- ordered In0.25Al0.5Ga0.25As0.25P0.25Sb0.5 (space group P1), SL with (m, n) = (1, 1): DFT (PBEsol) (remark: doubtful) CBM effective mass 0.07 m0
- La2Rh4ZnP3 (space group P-4m2): DFT (r2SCAN) average volume per atom 17.1 Å^3/atom
- Y2CaS4 (space group Pnma), yttrium self-interstitial: DD-RSH-CAM (remark: further charges may be stable) (+2/+1) double donor level above the valence band 2.54 eV, (+2/+1) double donor level below the conduction band 0.43 eV
- Zr4Sn3HfN2 (space group Fmmm): DFT (PBEsol) average volume per atom 18.9 Å^3/atom
- La2SrP(11-20) surface (space group R3m), film thickness 4.1 Å: hybrid DFT (HSE06) DOS within ~0.2 eV of EF 1.101 states/eV per atom
- a-Hf-La-O-N (cation ratio Hf:La = 82:18, N/(N+O) = 0.32): r2SCAN with HSE06's shift (remark: a learned potential made the glass) calculated Tauc optical gap 3.418 eV, refractive index at 633 nm 2.337
- P4/mmm MnPt(101) on P63/m Ca5P3O12F(0001): r2SCAN+rVV10 (remark: this method failed a lab check: work of separation) ideal work of separation (W_sep) 0.74 J/m^2
- CoVSi (space group Pnma): DFT (r2SCAN) calculated density 6.41 g/cm^3, decomposition energy (negative if stable) -32 meV per atom, cohesive energy 5.24 eV per atom
- Zn9Sc2Y (space group R-3m): DFT (r2SCAN) electron occupation of the 4d subshell per yttrium atom 2.8, centre of gravity of the occupied Y 4d states with respect to the Fermi energy -2.21 eV, electron occupation of the 3d subshell per scandium atom 2.2, centre of gravity of the occupied Sc 3d states with respect to the Fermi energy -1.47 eV, electron occupation of the 3d subshell per zinc atom 10, centre of gravity of the occupied Zn 3d states with respect to the Fermi energy -7.58 eV
- cesium iodate (CsIO3) (space group Pmn21): DFT (r2SCAN) shear modulus G 14.5 GPa, tensile modulus 36.1 GPa, Poisson's coefficient ν 0.24, calculated density 4.96 g/cm^3, modulus of hydrostatic compression 23.0 GPa, universal anisotropy factor AU 0.22 [experiment: CsIO3 (cubic, Pm-3m): density 4.85 g/cm³]
- CrMo3Zr2 (space group R-3m): DFT (r2SCAN) AFM–PM transition temperature TN 525 K, magnetic ordering temperature in the mean-field approximation 697 K, Weiss temperature -100 K, magnon bandwidth 338 meV, spin-wave velocity along the fastest direction 93 km s⁻¹
- Sn2TiO4 (space group P42/mbc): r2SCAN+U calculated minimum direct energy gap 1.42 eV [experiment: optical gap 1.5 eV (roughly, the onset of the photovoltage, at an unstated temperature, by surface photovoltage spectroscopy, on a powder)]
- ordered In0.75Ga0.25P (space group P3m1): GFN1-xTB (tight binding) lowest optical phonon frequency at Γ (imaginary shown as negative) 40.17 1/cm
- LiBH4 (space group Ama2): DFT (r2SCAN) electron DOS mass mde 0.80 m0, NC (300 K) 1.8e+19 cm^-3, energy offset of the second conduction band from the first 0.31 eV, mh 2.0 m0, valence-band density-of-states effective mass 6.9 m0, valence-band effective DOS at 300 K 4.5e+20 cm^-3
- Ga4Au2Ba3 (space group C2/m): DFT (r2SCAN) Bader volume averaged over Ba sites 29.1 Å³, Bader volume averaged over Au sites 32.9 Å³, Bader volume averaged over Ga sites 26.2 Å³
- PbNaSb (space group P63mc): mTASK hole conductivity effective mass (directional harmonic mean) 0.290 m0